{"compound": "cubic ZnAu2Sc(110)", "space_group": "Fm-3m", "system": "6.9 Å thick film", "method": "HISS", "computed Eg [eV]": 0.0}
{"compound": "C49 HfSi2", "method": "r²SCAN", "Fermi-level DOS including spin-orbit effects [per eV per atom]": 0.22, "cohesive energy with SOC [eV per atom]": 5.67}
{"compound": "orthorhombic Al2NiDy", "space_group": "Cmcm", "method": "r²SCAN", "volume [A^3/atom]": 18}
{"compound": "triclinic V2Gd2O7", "space_group": "P-1", "method": "r²SCAN+U", "Weiss temperature [K]": -0.58}
{"compound": "hexagonal IrMgCa", "space_group": "P-62m", "method": "r²SCAN", "number of 5d electrons per iridium atom in filled states": 8.9, "normalized first moment of the occupied Ir 5d projected density of states about EF [eV]": -1.64}
{"compound": "AgTaSb2Te6", "space_group": "P-1", "method": "r²SCAN+rVV10", "crystal density [g/cm^3]": 7.21, "E_hull (compound itself excluded from the hull) [meV atom⁻¹]": 32, "cohesive energy per atom [eV per atom]": 3.39, "density of states at the Fermi energy [per eV per atom]": 0.38}
{"compound": "tetragonal ordered SrZr0.5Ti0.5O3", "space_group": "I4/m", "method": "r²SCAN", "number of 4d electrons per zirconium atom in filled states": 1.8, "centroid of the occupied Zr 4d PDOS (E_VBM = 0) [eV]": -2.94, "number of 3d electrons per titanium atom in filled states": 1.9, "centroid of the occupied Ti 3d PDOS (E_VBM = 0) [eV]": -3.00, "number of 2p electrons per oxygen atom in filled states": 5.1, "centroid of the occupied O 2p PDOS (E_VBM = 0) [eV]": -1.89}
{"compound": "tetragonal TiRb2I2Cl4", "space_group": "I4/mmm", "method": "r²SCAN+rVV10", "computed Eg [eV]": 1.5}
{"compound": "La6PdGa3", "space_group": "Pnnm", "method": "r²SCAN", "N(EF) [per eV per atom]": 0.82}
{"compound": "rhombohedral OsY6O12", "space_group": "R-3", "method": "r²SCAN", "remark": "the magnetic order is undecided", "magnetic moment per atom [μB/atom]": 0.0}
{"compound": "tetragonal ScAg5F8", "space_group": "I-4", "method": "r²SCAN", "E_form [eV per atom]": -2.0}
{"compound": "rhombohedral Ba2BiSbO6(11-20) on a cubic Y3Al5O12(110) substrate", "method": "r²SCAN+rVV10 with HSE06 band edges", "valence band lineup (Ba2BiSbO6 measured from Y3Al5O12) [eV]": 1.34, "conduction band lineup (Ba2BiSbO6 measured from Y3Al5O12) [eV]": -2.21}
{"compound": "YAu4Sb", "space_group": "F-43m", "system": "121Sb Mössbauer spectrum", "method": "r²SCAN", "isomeric shift of Sb referred to InSb [mm/s]": -3.71, "electric quadrupole interaction parameter eQV_zz for antimony [mm/s]": 0.00}
{"compound": "Yb2Cu(BO3)2", "space_group": "C2/m", "method": "r²SCAN", "EFG Vzz (Cu) [×10²¹ V/m²]": 13.2, "EFG asymmetry parameter η at the Cu site": 0.05, "unsigned quadrupole coupling constant (QCC) of Cu [MHz]": 70.4, "highest NQR transition frequency for Cu [MHz]": 35.2, "EFG Vzz (B) [×10²¹ V/m²]": 2.73, "EFG asymmetry parameter η at the B site": 0.16}
{"compound": "rhombohedral BaSb2B2O7", "space_group": "R32", "system": "Sn-on-Sb substitution (Sn(Sb))", "method": "HSE", "trap level Et − Ev (+1/0) [eV]": 1.15, "trap depth Ec − Et (+1/0) [eV]": 2.44, "trap level Et − Ev (0/-1) [eV]": 1.30, "trap depth Ec − Et (0/-1) [eV]": 2.29}
{"compound": "monoclinic Al2Se5", "space_group": "C2/m", "method": "r²SCAN+D3(BJ)", "E_form [eV per atom]": -0.7}
{"compound": "tetragonal ZnAgCa6", "space_group": "I4/mmm", "method": "r²SCAN", "EFG Vzz (Ag) [×10²¹ V/m²]": 1.03, "EFG asymmetry parameter η at the Ag site": 0.00, "EFG Vzz (Zn) [×10²¹ V/m²]": -0.35, "EFG asymmetry parameter η at the Zn site": 0.00, "unsigned quadrupole coupling constant (QCC) of Zn [MHz]": 1.04, "highest NQR transition frequency for Zn [MHz]": 0.313}
{"compound": "SrNi2Rh", "space_group": "Pmmn", "method": "r²SCAN", "E_form [eV per atom]": -0.1}
{"compound": "orthorhombic B4Al3Sb4As3", "space_group": "Imm2", "method": "GGA-PBEsol", "E_form [eV per atom]": 0.2}
{"compound": "YAG (Al5Y3O12)", "space_group": "Ia-3d", "system": "N-on-O substitution (N(O))", "method": "r²SCAN with HSE06 band edges", "zero-phonon line (ZPL) for electron capture at q = 0 [eV]": 3.40, "relaxation energy for electron capture in charge state 0 [eV]": 1.26, "mean phonon energy ħω for electron capture at q = 0 [meV]": 67, "lower bound on the HR factor for electron capture at charge 0": 18.7, "configuration-coordinate crossing-point barrier for electron capture by the 0 charge state [eV]": 0.91, "PL peak position for radiative electron capture by the 0 charge state [eV]": 2.15}
{"compound": "L12 Pt3Ti", "method": "HISS+SOC", "volume [A^3/atom]": 15, "observed": "volume 14.80 Å³/atom (diffraction)"}
{"compound": "monoclinic SnSc2SiO7", "space_group": "Cm", "method": "r²SCAN", "E_form [eV per atom]": -3.0}
{"compound": "triclinic Pt3Cu2O8", "space_group": "P-1", "method": "r²SCAN", "magnetic moment per atom [μB/atom]": 0.0}
{"compound": "P63/mmc Mg(0001) on P212121 BaSiO3(001)", "method": "r²SCAN+rVV10", "remark": "this method failed a lab check: work of separation", "work of separation [J/m^2]": 0.670}